DFT results

WF3 [C2/m] | DFT (r2SCAN) (remark: doubtful: it includes the strain energy of another functional's geometry) | E_form: -2.30 eV/atom
MgZn7Si4 [P-43m] | DFT (PBEsol) | E_form: 0.09 eV/atom
In8P7As [Fmm2] | PBEsol+D3 (remark: doubtful: it includes the strain energy of another functional's geometry) | E_form: -0.21 eV/atom
tetragonal YCuBN [P4/nmm, #129] | DFT (r2SCAN) | E_form: -1.02 eV/atom
rhombohedral Ca₂STe [R3m, #160] | mBEEF | E_form: -1.83 eV/atom
Ba2GdCu3O7 [Pmmm] | DFT (r2SCAN) | E_form: -2.03 eV/atom
Mg2ZrTi3O10 [Cm] | DFT (r2SCAN) | E_form: -3.32 eV/atom
monoclinic V₂F₇ [C2/c, #15] | r²SCAN+U | E_form: -3.07 eV/atom
hexagonal MgIr [P6₃/mmc, #194] | DFT (r2SCAN) | E_form: -0.25 eV/atom
monoclinic BiTeI [C2/m, #12] | MS-PBEl (remark: doubtful: it includes the strain energy of another functional's geometry) | E_form: -0.29 eV/atom; vs measured: BiTeI (P3m1): formation enthalpy = -82.58 kJ/mol (298 K, EMF data of Aliev and Babanly 2008)
monoclinic LiMoP₂O₇ [P2₁, #4] | r²SCAN+U | E_form: -2.46 eV/atom
triclinic Zn₃Ni₃₆RhO₄₀ [P1̄, #2] | r²SCANh | E_form: -1.45 eV/atom
rhombohedral Pb₄CdSe₃Te₂ [R3̄m, #166] | hybrid DFT (HSE06) | E_form: -0.53 eV/atom
Cu4HfSe4 [I-42m] | DFT (r2SCAN) | E_form: -0.58 eV/atom
rhombohedral Na₂SrGeCl₆ [R3, #146] | BLYP (remark: doubtful: it includes the strain energy of another functional's geometry) | E_form: -1.78 eV/atom
trigonal LiAlS₂ [P3m1, #156] | hybrid DFT (HSE06) | E_form: -1.34 eV/atom
monoclinic BeAlF₅ [C2/c, #15] | DFT (r2SCAN) | E_form: -3.71 eV/atom
monoclinic Pd₅Te₂ [C2/c, #15] | DFT (r2SCAN) | E_form: -0.21 eV/atom
orthorhombic Ca₂ZnAsP [Cmc2₁, #36] | DFT (r2SCAN) | E_form: -1.16 eV/atom
PbPd6Bi [P4/mmm] | hybrid DFT (HSE06) (remark: doubtful: it includes the strain energy of another functional's geometry) | E_form: -0.46 eV/atom
tetragonal Zr₄Ti₃Al₅V₄ [I4mm, #107] | DFT (PBEsol) | E_form: -0.19 eV/atom
orthorhombic Ca₂Au₃Sn [Pmm2, #25] | DFT (r2SCAN) | E_form: -0.75 eV/atom
cubic K₄AuCl₃ [Pm3̄m, #221] | MACE-MPA-0 (machine-learned potential) | E_form: -1.60 eV/atom
C10H6Cl2O2 [P212121] | r²SCAN+rVV10 | E_form: -0.23 eV/atom
β-FeSO₄ | MS2 | E_form: -1.32 eV/atom; vs measured: FeSO4 (phase not stated): formation enthalpy = -928.4 kJ/mol (298 K)
rhombohedral Sc₃Al₂AgSe₈ [R3m, #160] | SCAN+rVV10 | E_form: -1.36 eV/atom
monoclinic Sc₈P₃Se₄ [C2/m, #12] | DFT (r2SCAN) | E_form: -1.67 eV/atom
rhombohedral UMg₃Ni₈ [R3m, #160], without spin polarization | DFT (r2SCAN) | E_form: -0.19 eV/atom
orthorhombic Co₄GaAlSn₂ [Pmmm, #47] | BLYP (remark: doubtful: it includes the strain energy of another functional's geometry) | E_form: 0.14 eV/atom
Fe₂AlO₄ spinel | DFT (r2SCAN) | E_form: -2.14 eV/atom
anticotunnite Na₂S | vdW-DF-cx | E_form: -1.09 eV/atom; vs measured: Na2S (Fm-3m): formation enthalpy = -364.8 kJ/mol (298 K)
CaLa2Se4 [I-42d] | r²SCAN+rVV10 | E_form: -2.34 eV/atom